Simulation summary

CoGaLa2O6 [#148]
functional: r2SCAN
computed least direct gap: 1.51 eV

Na2Pd3S4 [#71]
functional: HSE06
computed least direct gap: 1.90 eV

CsSnBr3 [P4/mbm]
functional: HSE06
computed least direct gap: 0.92 eV

GeO4Sn [#113]
functional: PBEsol
hole mass (harmonic mean over directions): 1.419 m_e

rock-salt NaF [Fm-3m], +1% biaxial strain in the (001) plane, other dimensions held
functional: HSE06@PBE
computed band gap: 8.3 eV
observed: unstrained NaF (Fm-3m): band gap = 11.5 eV

YAgSe2 [P3m1]
functional: r2SCAN
formation energy: -1.4 eV/atom

NaCl-type silver chloride
functional: PBEsol
shear modulus (Hill average): 7.74 GPa
Young's modulus (Hill average): 22.23 GPa
elastic constant C11: 78.25 GPa
elastic constant C12: 46.80 GPa
elastic constant C44: 4.61 GPa
Poisson's ratio (Hill average): 0.435
observed: shear modulus = 7.1 GPa, Young's modulus = 20 GPa, C11 = 60 GPa (NaCl structure), C12 = 36 GPa (single crystal, 298 K), C44 = 6.16 GPa (rock-salt, single crystal, 300 K), Poisson's ratio = 0.414 (isotropic average of measured elastic constants)

GeKMgS3 [#8]
functional: r2SCAN
volume: 24 Å³/atom

Be5CaN4 [#82]
functional: PBE
density: 3.01 g/cm³
energy above competing phases: 102 meV/atom
cohesive energy: 5.14 eV/atom

fcc iridium
functional: PBEsol
electron-phonon coupling constant λ: 0.396
electrons' mean free path at 300 K: 9.127 nm
observed: electron–phonon coupling constant = 0.34 (by McMillan's formula)

BaTiO3 [I-43m]
functional: r2SCAN
volume: 13 Å³/atom
observed: BaTiO3 (R3m): volume = 12.84 Å³/atom (diffraction)

KOsO3 [R-3]
functional: r2SCAN
density: 6.21 g/cm³
energy above competing phases: 74 meV/atom
cohesive energy: 4.90 eV/atom